Computed values

At the r²SCAN level, Suzuki phase Li6MgBr8 shows a frequency of the highest optical mode at q = 0 neglecting LO–TO splitting of 356 cm-1, a wavenumber of the most intense infrared absorption band of 158 cm-1, an IR intensity ratio I_max/ΣI of 80 %, an integrated molar absorption coefficient of the strongest IR line of 3778 km/mol per formula unit and a total IR intensity per unit volume of 14.25 km/mol per Å³.
According to r²SCAN, hexagonal Rb3As (P63/m) has a mass density of 2.71 g/cm³, an energy above the convex hull of competing phases of 18 meV/atom, an atomization energy per atom of 1.66 eV atom⁻¹ and a DOS at the Fermi level of 0.19 per eV per atom.
According to PBEsol, rhombohedral Ni3S2 (R32) has an a-axis length of 5.638 angstrom, a lattice constant c of 7.006 angstrom, a mass density of 6.204 g/cm³ and a nearest-neighbor distance averaged over all atoms of 2.218 angstrom. In the lab, Ni3S2 (R32) shows a = 5.731, c = 7.119 Å (diffraction) and a density of 5.87 g/cm³ (heazlewoodite, calculated from X-ray cell).
At the LDA (VWN) level, cubic CdS (Fm-3m) (at the lattice parameters of MnS) shows a calculated energy gap of 0.0 eV. Experimentally, unstrained CdS (P63mc) has a band gap of 2.53 eV (298 K).
At the HSE06@PBE level, P substituting for As (site 1 of 4) in monoclinic ordered AlAs0.8Sb0.2 (Cm) (1/12 substitution) shows a calculated widest gap in the density of states around EF of 1.224 eV and a calculated energy gap between occupied and unoccupied states of 1.224 eV.
At the r²SCAN level, monoclinic InSBr (P21/m) shows a ΔEf of -0.9 eV atom⁻¹.
According to r2SCAN+U, rhombohedral Cs3Mo2Cl9 (R3m) has a ΔEf of -1.8 eV atom⁻¹.
According to r²SCAN, rhombohedral Cs2Sr8S9 (R-3m) has a mass density of 3.64 g/cm³, an energy above the convex hull of competing phases of 51 meV/atom and an atomization energy per atom of 4.45 eV atom⁻¹.
According to r²SCAN, monoclinic CaO4H4(O2) (C2/m) has a mass density of 1.91 g/cm³, an energy above the convex hull of competing phases of 278 meV/atom and an atomization energy per atom of 3.52 eV atom⁻¹. Experiment gives CaO4H4(O2) (α, monoclinic) a density of 2.553 g/cm³ (X-ray density).
At the r²SCAN level, hexagonal SrP2N4 (P6322) shows a mass density of 3.93 g/cm³ and an atomization energy per atom of 4.96 eV atom⁻¹.
According to HSE06, monoclinic As2Se2S (Cm) has a calculated smallest direct band-gap energy Eg,dir of 0.63 eV.
According to r²SCAN, cubic Pr4MgNi (F-43m) has a V/N of 29 Å3/atom.
According to r2SCAN+rVV10, CuFeO(PO4) (C2/c) has a calculated smallest direct band-gap energy Eg,dir of 1.32 eV.
At the r2SCAN+rVV10 level, tetragonal ordered Ba0.5Sr1.5Pt (P-4m2) shows a V/N of 34 Å3/atom.
According to PBE, CuSe2S7 (C2) has a ΔEf of 0.0 eV atom⁻¹.
According to PBEsol, tetragonal HfRhCoAl (P4mm) has a V/N of 14 Å3/atom.
According to MACE-MPA-0 (machine-learned potential), rhombohedral ordered LiTa0.5Nb0.5O3 (R3) has a ΔEf of -2.8 eV atom⁻¹.
According to PET-MAD-S 1.6 (machine-learned potential), AlB2-type NbB2 has a V/N of 9 Å3/atom.
According to r²SCAN, monoclinic ScPO4·2H2O (P21/c) has a V/N of 10 Å3/atom. In the lab, ScPO4·2H2O (P21/c) shows a volume of 10.27 Å³/atom (293 K, diffraction).
According to phonons alone in PBEsol, at 300 K, tetragonal ZrCuSi (P4/nmm) has an electron mean free path λ (300 K) of 12.0 nm.
According to LDA, hexagonal Ir6In2Sn3B2 (P-62m) has a mass density of 14.04 g/cm³ and a DOS at the Fermi level of 0.26 per eV per atom.
According to r²SCAN, trigonal Ba2ZrSi2O8 (P-3) has a ΔEf of -3.3 eV atom⁻¹.
At the PBEsol level, orthorhombic LuScNi2B8 (Amm2) shows a calculated energy gap of 0.0 eV.
According to r2SCAN, GeSi grown at 650 °C with 10% Si and Cd doping of 10^16.9 cm⁻³ has a μ − μ_sat of 0.263 eV.